With r²SCAN+rVV10, we obtain for Sr$_{2}$CaLaS$_{4}$ (P2/m, monoclinic) an ε″ (interband, 0.5 eV) of 0.08, an ε″ (interband, 0.75 eV) of 0.32, an ε″ (interband, 1 eV) of 1.2, an ε″ (interband, 1.25 eV) of 0.57, an ε″ (interband, 1.5 eV) of 0.34 and an ε″ (interband, 2 eV) of 0.73.

With r2SCAN meta-GGA, we obtain for Zn$_{2}$MnPd$_{2}$O$_{8}$ (C2/m, monoclinic) a B/G ratio of 4.79, a longitudinal elastic wave velocity (v$_{l}$) of 5.61 km/s, a transverse acoustic velocity of 2.27 km/s, an average acoustic velocity of 2.57 km/s, a θ$_{D}$ of 345 K and an amorphous limit of the lattice thermal conductivity of 1.1 W m-1 K-1.

With r²SCAN+U, we obtain for K$_{2}$NiPd$_{2}$O$_{6}$ (C2/m, monoclinic) a conduction-band density-of-states effective mass of 4.4 m_0, a N$_{c}$ at 300 K of 2.4e+20 cm⁻³, a ΔE to next CB (same spin) of 0.07 eV, a hole effective mass m$_{h}$* of 19 m_0, a density of states effective mass of holes of 17 m_0 and an effective density of states for holes at T = 300 K of 1.7e+21 cm⁻³.

With r²SCAN with HSE06 band edges, we obtain for a missing Au atom in Au$_{3}$SnP$_{7}$ (P2$_{1}$/m, monoclinic) (2e (0.07, 0.25, 0.32)) an acceptor ionization energy (0/-) of 0.02 eV and a trap depth E$_{c}$ − E$_{t}$ (0/-) of 0.46 eV.

Calculations on NaPmMgBr$_{6}$ (P$\bar{3}$1c, trigonal) with r²SCAN+rVV10 yield a conduction-band density-of-states effective mass of 6.7 m_0, a N$_{c}$ at 300 K of 4.4e+20 cm⁻³, a CB1–CB2 separation of 0.00 eV, a hole effective mass m$_{h}$* of 2.1 m_0, a density of states effective mass of holes of 3.8 m_0 and an effective density of states for holes at T = 300 K of 1.8e+20 cm⁻³.

With r²SCAN + SOC, we obtain for C$_{11}$H$_{14}$N$_{4}$O$_{2}$ (P1, triclinic) a valence-band spin splitting of 0.00 meV and a conduction-band spin splitting Δ$_{c}$ of 0.00 meV.

With PET-OMat-S (machine-learned potential), we obtain for γ-brass Au$_{9}$In$_{4}$ ((001) in-plane biaxial strain of +1.5%) an average volume per atom of 19.6 A^3/atom. Measurements on unstrained Au9In4 (P-43m) find a volume of 18.34 Å³/atom (diffraction).

Calculations on yttrium nickel borocarbide (YNi$_{2}$B$_{2}$C) (I4/mmm, tetragonal) with r2SCAN meta-GGA yield a unit cell dimension a of 3.515 angstrom and a cell parameter along the c axis of 10.424 angstrom. In experiments on it, a = 3.52 Å (approximate).

Calculations on lithium aluminum ditelluride (LiAlTe$_{2}$) (I$\bar{4}$2d, tetragonal) with r2SCAN meta-GGA yield a mass density of 3.98 g/cm3, a decomposition energy ΔE$_{d}$ (compound minus competing phases) of -57 meV per atom and an atomisation energy per atom of 3.28 eV atom⁻¹.

Calculations on Ho on the Te site in ZnMoTeO$_{6}$ (P2$_{1}$2$_{1}$2, orthorhombic) with r²SCAN+rVV10 with HSE06 band edges (remark: 4f levels left out) yield a trap level E$_{t}$ − E$_{v}$ (+/0) of 1.25 eV, a donor ionization energy (+/0) of 2.88 eV, an acceptor ionization energy (0/-) of 1.36 eV and a trap depth E$_{c}$ − E$_{t}$ (0/-) of 2.77 eV.

Calculations on CoSe (P-3m1) with r²SCAN+rVV10 yield a m* of holes parallel to the (001) plane of 3.6 m_0 and a hole effective mass along the c axis of 14 m_0.

With r2SCAN meta-GGA, we obtain for NiIr$_{2}$Zn (C2/m, monoclinic) an abs(m$_{spin}$) on Ni (SOC) of 0.74 μB, an abs(m$_{spin}$) on Ir (SOC) of 0.24 μB and a net spin moment with SOC of 1.18 μB per formula unit.

With r²SCAN with HSE06 band edges, we obtain for La5Si3 on Si(111), with segregated As (remark: this method failed its lab check) an n-type Schottky barrier height of 0.40 eV and a p-type Schottky barrier height of 0.72 eV.

Calculations on a self-trapped hole polaron in delta-strontium metasilicate with r2SCAN meta-GGA yield a self-trapping energy of 0.95 eV, an energy level above the valence band maximum of 2.27 eV and an energy cost of the lattice distortion of 1.32 eV.

With SevenNet-l3i5+D3(BJ) (machine-learned potential), we obtain for gallium orthotantalate (GaTaO$_{4}$) (C2/m, monoclinic) an average volume per atom of 12.7 A^3/atom.

With HSE06 hybrid DFT, we obtain for the (100) surface plane of layered perovskite distrontium titanate (d$_{slab}$ = 3.9 Å) an average nearest-neighbour interatomic distance of 2.037 angstrom, a slab thickness between the outermost nuclei of 2.825 angstrom and a shortest interatomic distance d$_{min}$ of 1.799 angstrom.

With PET-OMat-S (machine-learned potential), we obtain for YScCSe (P6$_{3}$mc, hexagonal) an average volume per atom of 18.4 A^3/atom.

Calculations on I4/mmm Gd2BiO2(103) on P-1 Mg2V2O7(001) with r²SCAN+rVV10 yield a smallest cross-interface atomic separation of 2.06 angstrom and an interface dipole potential of -0.76 eV.

Calculations on PbSi$_{7}$C$_{2}$Ge$_{6}$ (Imm2, orthorhombic) with DFT (PBEsol) yield a formation energy of 0.37 eV atom⁻¹.

With HSE06 hybrid DFT, we obtain for ordered In$_{1.5}$Al$_{0.5}$F$_{3}$ (Fm$\bar{3}$m, cubic) a calculated bandgap of 3.01 eV.

With r²SCAN+U, we obtain for CaFe$_{3}$O(PO$_{4}$)$_{3}$ (P2$_{1}$/m, monoclinic) an average net Bader charge per Ca atom of 1.69 e, an average net Bader charge per Fe atom of 2.01 e, an average net Bader charge per P atom of 3.89 e and an average net Bader charge per O atom of -1.49 e.

Calculations on a neutral missing N atom in C$_{2}$H$_{6}$ClCuN$_{7}$ (P2$_{1}$/c, monoclinic) (4e (0.12, 0.56, 0.59), N-rich environment) with r²SCAN+rVV10 yield a defect formation energy of -1.58 eV.

Calculations on Fe$_{2}$Ir$_{6}$Zn (P4$_{2}$/mnm, tetragonal) with r2SCAN meta-GGA yield a Fe 3d partial density of states at the Fermi level per eV per Fe atom of 0.68, an Ir 5d partial density of states at the Fermi level per eV per Ir atom of 0.93 and a Zn 3d partial density of states at the Fermi level per eV per Zn atom of 0.028.

Calculations on F$\bar{4}$3m AlAs(110) on a Fd$\bar{3}$m ZnAl$_{2}$O$_{4}$(110) substrate with r²SCAN+rVV10 with HSE06 band edges yield a valence band offset of AlAs with respect to ZnAl$_{2}$O$_{4}$ of 3.19 eV and a conduction band offset of AlAs with respect to ZnAl$_{2}$O$_{4}$ of -0.871 eV.

With HSE12, we obtain for η-Ti$_{3}$N$_{2}$ (at 15 GPa) a lowest ω$_{opt}$(Γ) (< 0 if imaginary) of 183.8 cm-1.

Calculations on Sr2Ag3AuGa4 (P-4m2) with r2SCAN meta-GGA yield an intraband plasma frequency of 5.27 eV, a Fermi-surface rms average of v$_{F}$ of 7.39 ×10⁵ m/s, a product of resistivity and mean free path of 13.6 ×10⁻¹⁶ Ω m², a minimum plasma frequency of 3.21 eV, a maximum plasma frequency of 6.04 eV and a ρ$_{0λ}$ along the best axis of 10.3 ×10⁻¹⁶ Ω m².

With r2SCAN meta-GGA, we obtain for YAgSi (P$\bar{6}$m2, hexagonal) a direction-averaged ρλ of 13.71 10⁻¹⁶ Ω m², a bulk resistivity × MFP, basal plane of 27.23 10⁻¹⁶ Ω m², a ρλ figure of merit for c-axis transport of 6.879 10⁻¹⁶ Ω m², an isotropic Poisson ratio (VRH) of 0.279, a longitudinal acoustic velocity (polycrystalline average) of 4.766 km/s and a polycrystalline transverse sound velocity of 2.640 km/s.

With r2SCAN meta-GGA, we obtain for La8Ga2Al (C2/m) a principal EFG component V$_{zz}$ at the Ga site of 7.12 ×10²¹ V/m², a quadrupole asymmetry parameter for gallium of 0.08, a modulus of the gallium nuclear quadrupole coupling e²Qq/h of 29.4 MHz, a max. NQR freq. (Ga) of 14.7 MHz, a principal EFG component V$_{zz}$ at the Al site of 1.69 ×10²¹ V/m² and a quadrupole asymmetry parameter for aluminum of 0.15.

With r²SCAN + SOC, we obtain for electrons in MgAl2O4 spinel (Fd-3m) a peak relaxation-time-normalized power factor at 300 K of 2.6 ×10¹⁰ W/(m K² s), a peak relaxation-time-normalized power factor at 600 K of 7.2 ×10¹⁰ W/(m K² s) and a peak relaxation-time-normalized power factor at 900 K of 13 ×10¹⁰ W/(m K² s).

Calculations on Rb$_{2}$U$_{2}$S$_{5}$ (Cmce, orthorhombic) with r²SCAN+rVV10 yield an energy above the convex hull of 0.0 meV per atom, an atomisation energy per atom of 4.98 eV atom⁻¹, a mass density of 5.75 g/cm3 and a formation energy E$_{f}$ calculated with spin–orbit coupling (SOC) of -1.752 eV atom⁻¹.

Calculations on ScMoSbO$_{6}$ (P$\bar{1}$, triclinic) with r2SCAN meta-GGA yield a formation energy of -2.41 eV atom⁻¹.

Calculations on the (10$\bar{1}$1) surface plane of ordered Zr$_{0.5}$Ti$_{0.5}$N (R$\bar{3}$m, rhombohedral) (terminated by a half-occupied layer of Zr over N) with r2SCAN meta-GGA yield a WF of 2.75 eV.